Computed values

Cu4Al [P213] was studied in PBEsol, where its atomic volume equals 12.1 Å³ per atom.
Within r2SCAN, SrTb2O4 [Pnma] is found to have an atomic volume of 14.8 Å³ per atom. Experiment gives it a volume of 14.91 Å³/atom (diffraction).
Cu3PS4 [I-42m] was studied in MS0, where its atomic volume equals 17.1 Å³ per atom. Experiment gives Cu3PS4 (Pmn21) a volume of 17.52 Å³/atom (diffraction).
TlZnSnBr5 [C2/c] was studied in r2SCAN+rVV10, where its atomic volume equals 33.8 Å³ per atom.
Within r2SCAN+U, MgNiSi2O6 [Pbca] is found to have an atomic volume of 10.4 Å³ per atom.
Pd12AuB4 [Im-3] was studied in r2SCAN, where its atomic volume equals 13.9 Å³ per atom.
Within r2SCAN, BaSrSn3 [Cmcm] is found to have an atomic volume of 36.1 Å³ per atom.
Within optPBE-vdW, C5H16N2O10P2 [P-1] (at 2 GPa) (remark: doubtful: the cell isn't fully relaxed) is found to have an atomic volume of 8.3 Å³ per atom. When C5H16N2O10P2 (P-1) at ambient pressure is measured, the volume is 8.76 Å³/atom (193 K, diffraction).
Within HSE06, Li2TiO3 [R-3c] is found to have an atomic volume of 8.3 Å³ per atom. In the lab, Li2TiO3 (C2/c) shows a volume of 8.86 Å³/atom (diffraction).
Rb3OsCl8 [P63mc] was studied in r2SCAN+rVV10, where its atomic volume equals 28.7 Å³ per atom.
Rh5Ga6 [Immm] was studied in r2SCAN, where its atomic volume equals 14.3 Å³ per atom.
Within r2SCAN, Y2O [Fddd] is found to have an atomic volume of 20.2 Å³ per atom.
Co2UN2 [Pmmn] was studied in r2SCAN, where its atomic volume equals 12.1 Å³ per atom.
Ga4NAs3 [Amm2] was studied in r2SCAN, where its atomic volume equals 19.6 Å³ per atom.
LaAuSn [P63mc] (biaxially strained by -2% in the (0001) plane) was studied in HSE06, where its atomic volume equals 25.8 Å³ per atom.
Within r2SCAN, BiSAt [P21/m] is found to have an atomic volume of 38.6 Å³ per atom.
BeTe [Cmc21] was studied in PET-OMAD-S (machine-learned potential), where its atomic volume equals 22.1 Å³ per atom.
Within r2SCAN, PtGaSi2 [R-3m] is found to have an atomic volume of 17.8 Å³ per atom.
Within r2SCAN+SOC, Zr6CAs [R-3] is found to have an atomic volume of 20.3 Å³ per atom.
WPt2Al [P4/mmm] was studied in PET-OMAD-S (machine-learned potential), where its atomic volume equals 14.6 Å³ per atom.
Pb3SnS2Se2 [Cmmm] (P = 2 GPa) was studied in r2SCAN, where its atomic volume equals 26.6 Å³ per atom.
Mg3Zr2 [R-3m] was studied in EAM (force field), where its atomic volume equals 22.6 Å³ per atom.
Within r2SCAN, CsCaPdF6 [Imma] is found to have an atomic volume of 17.2 Å³ per atom.
LuBiV2O8 [I-4m2] was studied in r2SCAN, where its atomic volume equals 13.5 Å³ per atom.